- LaScRh2Ga2 (space group P-3m1): r2SCAN (remark: metallic, and in good metals electrons carry most of the heat) K/μ 2.69, longitudinal sound velocity 4.48 km/s, transverse speed of sound 2.24 km/s, average speed of sound 2.51 km/s, Debye temperature TD 276 K, minimum lattice contribution to the thermal conductivity 0.68 W/m-K
- Ba5GaI5 (space group C2/m, no. 12): r2SCAN+rVV10 (remark: metallic, and in good metals electrons carry most of the heat) K/μ 1.69, longitudinal sound velocity 2.33 km/s, transverse speed of sound 1.34 km/s, average speed of sound 1.49 km/s, Debye temperature TD 123 K, minimum lattice contribution to the thermal conductivity 0.21 W/m-K
- KScH2As2O8 (space group C2/c, no. 15): r2SCAN K/μ 1.85, longitudinal sound velocity 5.14 km/s, transverse speed of sound 2.88 km/s, average speed of sound 3.21 km/s, Debye temperature TD 398 K, minimum lattice contribution to the thermal conductivity 1.1 W/m-K
- Al2Si2O5(OH)4 (space group Cc, no. 9): r2SCAN+rVV10 K/μ 2.31, longitudinal sound velocity 5.87 km/s, transverse speed of sound 3.08 km/s, average speed of sound 3.44 km/s, Debye temperature TD 484 K, minimum lattice contribution to the thermal conductivity 1.5 W/m-K; vs measured: Al2Si2O5(OH)4 (P1): Debye temperature = 500 K (powder, calorimetric, adiabatic calorimetry); Al2Si2O5(OH)4 (kaolinite, P1): longitudinal speed of sound = 5.51 km/s, transverse speed of sound = 2.84 km/s
- ordered W0.375Mo0.625 (space group Pmm2, no. 25): r2SCAN (remark: metallic, and in good metals electrons carry most of the heat) K/μ 2.08, longitudinal sound velocity 5.92 km/s, transverse speed of sound 3.20 km/s, average speed of sound 3.57 km/s, Debye temperature TD 424 K, minimum lattice contribution to the thermal conductivity 1.1 W/m-K
- Sr4AuZn (space group P4/mmm, no. 123): r2SCAN (remark: metallic, and in good metals electrons carry most of the heat) K/μ 1.87, longitudinal sound velocity 2.87 km/s, transverse speed of sound 1.60 km/s, average speed of sound 1.79 km/s, Debye temperature TD 160 K, minimum lattice contribution to the thermal conductivity 0.31 W/m-K
- Y2Ni3PtGa2 (space group P3m1, no. 156): r2SCAN (remark: metallic, and in good metals electrons carry most of the heat) K/μ 2.38, longitudinal sound velocity 4.36 km/s, transverse speed of sound 2.26 km/s, average speed of sound 2.53 km/s, Debye temperature TD 293 K, minimum lattice contribution to the thermal conductivity 0.75 W/m-K
- Cu2MgSnTe4 (space group I-42m, no. 121): r2SCAN+rVV10 K/μ 2.58, longitudinal sound velocity 3.72 km/s, transverse speed of sound 1.88 km/s, average speed of sound 2.11 km/s, Debye temperature TD 203 K, minimum lattice contribution to the thermal conductivity 0.44 W/m-K
- Ti6AlSb2 (space group P-62m, no. 189): r2SCAN (remark: metallic, and in good metals electrons carry most of the heat) K/μ 2.02, longitudinal sound velocity 5.84 km/s, transverse speed of sound 3.19 km/s, average speed of sound 3.56 km/s, Debye temperature TD 401 K, minimum lattice contribution to the thermal conductivity 0.98 W/m-K
- Sc2Ti2Sb2N (space group I4/mmm, no. 139): r2SCAN (remark: metallic, and in good metals electrons carry most of the heat) K/μ 1.90, longitudinal sound velocity 5.49 km/s, transverse speed of sound 3.06 km/s, average speed of sound 3.40 km/s, Debye temperature TD 384 K, minimum lattice contribution to the thermal conductivity 0.93 W/m-K
- CaLa9Sn2 (space group P4/mmm, no. 123): r2SCAN (remark: metallic, and in good metals electrons carry most of the heat) K/μ 1.76, longitudinal sound velocity 2.99 km/s, transverse speed of sound 1.70 km/s, average speed of sound 1.89 km/s, Debye temperature TD 173 K, minimum lattice contribution to the thermal conductivity 0.34 W/m-K
- Y2PtN2 (space group I4/mmm, no. 139): r2SCAN K/μ 1.79, longitudinal sound velocity 5.68 km/s, transverse speed of sound 3.22 km/s, average speed of sound 3.58 km/s, Debye temperature TD 432 K, minimum lattice contribution to the thermal conductivity 1.1 W/m-K
- Ta5NbSn2 (space group P-4m2): r2SCAN (remark: metallic, and in good metals electrons carry most of the heat) K/μ 4.75, longitudinal sound velocity 4.17 km/s, transverse speed of sound 1.69 km/s, average speed of sound 1.92 km/s, Debye temperature TD 215 K, minimum lattice contribution to the thermal conductivity 0.60 W/m-K
- MgS (space group R3m): r2SCAN K/μ 2.84, longitudinal sound velocity 6.53 km/s, transverse speed of sound 3.20 km/s, average speed of sound 3.59 km/s, Debye temperature TD 377 K, minimum lattice contribution to the thermal conductivity 0.90 W/m-K
- Sr3Mg3Zn8 (space group Immm): r2SCAN (remark: metallic, and in good metals electrons carry most of the heat) K/μ 1.81, longitudinal sound velocity 4.11 km/s, transverse speed of sound 2.32 km/s, average speed of sound 2.58 km/s, Debye temperature TD 275 K, minimum lattice contribution to the thermal conductivity 0.62 W/m-K
- SbTe (space group Imm2): r2SCAN+rVV10 (remark: metallic, and in good metals electrons carry most of the heat) K/μ 2.20, longitudinal sound velocity 2.73 km/s, transverse speed of sound 1.45 km/s, average speed of sound 1.62 km/s, Debye temperature TD 150 K, minimum lattice contribution to the thermal conductivity 0.30 W/m-K
- Ti4CuAu (space group P4/mmm): r2SCAN (remark: metallic, and in good metals electrons carry most of the heat) K/μ 2.39, longitudinal sound velocity 5.31 km/s, transverse speed of sound 2.75 km/s, average speed of sound 3.08 km/s, Debye temperature TD 363 K, minimum lattice contribution to the thermal conductivity 0.94 W/m-K
- CaScAgAu (space group P4mm, no. 99): r2SCAN (remark: metallic, and in good metals electrons carry most of the heat) K/μ 2.59, longitudinal sound velocity 3.67 km/s, transverse speed of sound 1.85 km/s, average speed of sound 2.07 km/s, Debye temperature TD 221 K, minimum lattice contribution to the thermal conductivity 0.52 W/m-K
- NiPtBi (space group P-3m1, no. 164): r2SCAN+rVV10 (remark: metallic, and in good metals electrons carry most of the heat) K/μ 2.41, longitudinal sound velocity 2.83 km/s, transverse speed of sound 1.46 km/s, average speed of sound 1.64 km/s, Debye temperature TD 181 K, minimum lattice contribution to the thermal conductivity 0.44 W/m-K
- CuMnO3 (space group P-1, no. 2): r2SCAN+U K/μ 2.26, longitudinal sound velocity 7.03 km/s, transverse speed of sound 3.71 km/s, average speed of sound 4.15 km/s, Debye temperature TD 579 K, minimum lattice contribution to the thermal conductivity 1.8 W/m-K
- C7H14O6 (space group C2, no. 5): r2SCAN+rVV10 K/μ 2.03, longitudinal sound velocity 4.34 km/s, transverse speed of sound 2.37 km/s, average speed of sound 2.64 km/s, Debye temperature TD 401 K, minimum lattice contribution to the thermal conductivity 1.3 W/m-K
- Sm5Ru19P12 (space group P-62m, no. 189): r2SCAN (remark: metallic, and in good metals electrons carry most of the heat) K/μ 2.27, longitudinal sound velocity 6.10 km/s, transverse speed of sound 3.21 km/s, average speed of sound 3.59 km/s, Debye temperature TD 433 K, minimum lattice contribution to the thermal conductivity 1.1 W/m-K
- Pd2Pt4Bi (space group C2/m, no. 12): r2SCAN (remark: metallic, and in good metals electrons carry most of the heat) K/μ 6.83, longitudinal sound velocity 3.60 km/s, transverse speed of sound 1.26 km/s, average speed of sound 1.43 km/s, Debye temperature TD 168 K, minimum lattice contribution to the thermal conductivity 0.53 W/m-K
- Ta2IrSe6 (space group C2/m, no. 12): r2SCAN+rVV10 (remark: metallic, and in good metals electrons carry most of the heat) K/μ 1.80, longitudinal sound velocity 2.89 km/s, transverse speed of sound 1.63 km/s, average speed of sound 1.82 km/s, Debye temperature TD 192 K, minimum lattice contribution to the thermal conductivity 0.43 W/m-K